Calculated properties

WMo2S4Te2 (Cm) (+1% uniaxial strain along [010]) was studied in r²SCAN+D3(BJ), where its average volume per atom equals 20.6 Å³/atom. CoFe (Fd-3m) was studied in r²SCAN+DMFT at 600 K with a fixed double counting, where its smaller of the magnetic-ion shares of the valence and conduction band edge states in DMFT, taken as 0 when no gap exists or a wide band sets it equals 0.00 % and its DMFT average long-lived local moment per Fe atom equals 1.95 μB. Within r²SCAN with HSE06 band edges, nitrogen at the oxygen position in BO3PSr3 (P63/mmc) (remark: further charges may be stable) is found to have a no-phonon line energy for electron trapping by the defect in charge state 0 of 1.84 eV, a lattice reorganization energy λ (e⁻ capture, initial q = 0) of 0.74 eV, a ⟨ħω⟩ (e⁻ capture, initial q = 0) of 72 meV, a Huang–Rhys factor (lower bound) for electron capture in the 0 charge state of 10.3, a configuration-coordinate crossing-point barrier for electron capture by the 0 charge state of 0.41 eV and a vertical emission energy for radiative electron capture by the 0 state of 1.10 eV. Within r2SCAN meta-GGA, amorphous Fe74Zr17C9 (remark: a learned potential made the glass; this method failed its lab check) is found to have a lattice component of the thermal conductivity at room temperature of 0.78 W/(m K). Within r2SCAN meta-GGA, Cu3Au-type InNi3 (remark: metallic, and in good metals electrons carry most of the heat) is found to have an electronic contribution to the thermal conductivity (WF law, PBEsol, 300 K) of 67 W/(m K), a B/G of 2.25, a speed of longitudinal sound waves of 5.37 km s⁻¹, a shear-wave speed cs of 2.84 km s⁻¹, an average speed of sound of 3.17 km s⁻¹, a Debye temperature TD of 405 K and a κ_min of 1.1 W/(m K). Measurements on InNi3 (P63/mmc) find a Debye temperature of 297 K (single crystal, calorimetric, low-temperature specific heat). Nb2Se3S (P-3m1) was studied in r²SCAN+rVV10, where its ΔHf equals -1.02 eV/atom. Within HSE06 + SOC, hole transport in K2CN2 (potassium cyanamide) (C2/m) is found to have a Seebeck coefficient at 900 K and a carrier concentration of 1e+18 cm⁻³ of 861 uV/K, a Seebeck coefficient at 900 K and a carrier concentration of 1e+19 cm⁻³ of 662 uV/K, a Seebeck coefficient at 900 K and a carrier concentration of 1e+20 cm⁻³ of 464 uV/K and a Seebeck coefficient at 900 K and a carrier concentration of 1e+21 cm⁻³ of 267 uV/K. Be4Br6ICl (P1) was studied in HSE06+BSE, where its lowest direct exciton binding energy equals 1.459 eV and its RI at 589 nm (incl. excitons) equals 1.909.